With DFT (r2SCAN), we obtain for MgV$_2$O$_6$ (C2/m, #12) a vibrational Helmholtz free energy at 50 K of 77 meV/atom, a vibrational Helmholtz free energy at 100 K of 76 meV/atom, a vibrational Helmholtz free energy at 200 K of 67 meV/atom, a vibrational Helmholtz free energy at 298 K of 52 meV/atom, a vibrational Helmholtz free energy at 600 K of -28 meV/atom and a vibrational Helmholtz free energy at 1000 K of -189 meV/atom.
With DFT (r2SCAN), we obtain for CsAg$_3$Te$_3$ (Pm$\bar{3}$n, #223) a volumetric mass density of 5.87 g/cm3, an E$_{compound}$ − E$_{competing}$ phases of 51 meV/atom, an E$_{coh}$ per atom of 2.67 eV per atom and a density of states at the Fermi level of 0.65 per eV per atom.
Calculations on LiYS2 (P4/mmm) with DFT-PBEsol yield a cell volume per atom of 19.6 Å³ per atom.
With DFT-PBEsol, we obtain for Te$_{\mathrm{Hg}}$[0] (site 5 of 5) in CdHg$_5$STe$_5$ (Cm, #8) (36-atom supercell, referenced to the pure elements) a defect formation enthalpy ΔH$_f$ of 1.59 eV.
With DFT (r2SCAN), we obtain for Y$_2$AlSe (Cmcm, #63) an average Y Bader charge of 1.57 e, an average Al Bader charge of -1.54 e and an average Se Bader charge of -1.60 e.
Calculations on Sr$_3$Cu$_8$Sn$_4$ (P6$_3$mc, #186) with DFT (r2SCAN) yield a density of electronic states at ε$_F$ of 0.36 per eV per atom.
Calculations on IrSb$_2$ (P2$_1$/c, #14) (absolute temperature 600 K) with DFT (r2SCAN) yield a frequency ω at which the normalized cumulative κ$_L$ reaches 50% of 59 cm⁻¹ and a frequency ω at which the normalized cumulative κ$_L$ reaches 90% of 118 cm⁻¹.
Calculations on RbIO2F2 (Pca21) with DFT (r2SCAN) yield a hole effective mass along c of 1.7 m0 and a hole mass along the a-axis of 7.2 m0.
With DFT (r2SCAN), we obtain for Ti$_3$WRu$_3$Co (P4mm, #99) an incompressibility of 234 GPa.
With r2SCAN shifted to the HSE06 gap, we obtain for Cs$_2$CdV$_2$O$_6$Cl$_2$ (Cm, #8) a direct optical absorption onset E$_{onset}$ at 1 μm⁻¹ of 4.41 eV, a calculated energy difference ΔE (absorption onset minus band gap) of 0.23 eV, a direct optical absorption onset E$_{onset}$ at 10 μm⁻¹ of 4.60 eV, an α at 589 nm (direct transitions only) of 0.00 per μm and a maximum theoretical PV efficiency for a 0.5-micrometer-thick absorber (direct absorption only) of 0.0 %.
Calculations on the (101) face of Fe$_8$Al (I4/mmm, #139) (top layer 3 Fe, then Fe$_2$Al) with DFT (r2SCAN) yield an E$_{vac}$ − E$_F$ of 4.03 eV.
With DFT (r2SCAN), we obtain for ScIn$_2$Ga (P4/mmm, #123) a density of electronic states at ε$_F$ of 0.45 per eV per atom.
With optB88-vdW, we obtain for HfIrGa$_5$ (P4/mmm, #123) (remark: doubtful: it includes the strain energy of another functional's geometry) a formation energy from the elements of -0.34 eV per atom.
With DFT (r2SCAN), we obtain for CaHfO$_3$ (R$\bar{3}$c, #167) a formation energy from the elements of -3.62 eV per atom. Experimentally, CaHfO3 (Pnma) has a formation enthalpy of -425.1 kcal/mol (298 K).
Calculations on α-Al$_2$O$_3$ with hybrid DFT (HSE06) yield a modulus of elasticity in shear (isotropic) of 164 GPa, an isotropic Young's modulus of 406 GPa, an isotropic Poisson ratio ν of 0.238, an elastic constant C$_{11}$ of 500 GPa, an elastic constant C$_{12}$ of 166 GPa and an elastic constant C$_{13}$ of 122 GPa. As measured, it has a shear modulus of 159.1 GPa (dynamic measurement), a Young's modulus of 386 GPa (sapphire), a Poisson's ratio of 0.25 (engineering ceramic), a C11 of 497 GPa (trigonal, single crystal, 298 K, adiabatic), a C12 of 163 GPa (sapphire, single crystal) and a C13 of 114 GPa (sapphire, single crystal).
With r2SCAN with HSE06 band edges, we obtain for H$_{\mathrm{i}}$ in Hg$_2$(AsO$_4$)F (C2/c, #15) (assuming phase equilibrium with the bulk decomposition products) a formation energy (charge +1, Fermi level at VBM) of -1.18 eV and a formation energy (charge 0, Fermi level at VBM) of 1.00 eV.
Calculations on Sc5AsP4 (I4/m) with DFT (r2SCAN) yield a formation energy from the elements of -1.67 eV per atom.
With DFT (r2SCAN), we obtain for Mg$_4$SiS$_6$ (Cc, #9) an incompressibility of 41 GPa.
Calculations on Ga$_7$Te$_{10}$ (R32, #155) with DFT (r2SCAN) yield an electronic part of the relative permittivity (ε$_{el}$) of 8.57, a lowest zone-center optical phonon frequency of 31 cm⁻¹, a maximum zone-center phonon frequency with LO-TO splitting of 248 cm⁻¹ and a maximum principal static relative permittivity of 12.8.
Calculations on Ar$_{\mathrm{i}}$ in monoclinic HfO$_2$ (in the growth limit that most favours this defect) with r2SCAN with HSE06 band edges yield a formation energy (charge +2, Fermi level at VBM) of 3.78 eV, a formation energy (charge +1, Fermi level at VBM) of 5.49 eV, a formation energy (charge 0, Fermi level at VBM) of 6.76 eV, a formation energy (charge -1, Fermi level at VBM) of 12.04 eV and a formation energy (charge -2, Fermi level at VBM) of 18.13 eV.
Calculations on Co3Si (Pnma) with DFT (r2SCAN) yield a product of resistivity and electron mean free path along the least favourable axis of 36.5 ×10⁻¹⁶ Ω m² and a spin polarization of the current of 17 %.
Calculations on HfFeIrAl (F-43m) with DFT (r2SCAN) yield a wavenumber of the most intense infrared band of 297 cm⁻¹, an intensity of the strongest infrared line of 1191 km/mol, a summed IR intensity ΣI_IR of 2363 km/mol and a max. polar LO freq. of 321 cm⁻¹.
Calculations on Rb$_2$Zr(AsO$_4$)$_2$ (P$\bar{3}$, #147) with DFT (r2SCAN) yield a cell volume per atom of 18.4 Å³ per atom.
Calculations on amorphous Sn$_{16.4}$In$_{15.3}$W$_{3.1}$O$_{65.2}$ with r2SCAN+rVV10 (remark: a learned potential made the glass) yield a specific mass of 6.73 g/cm3.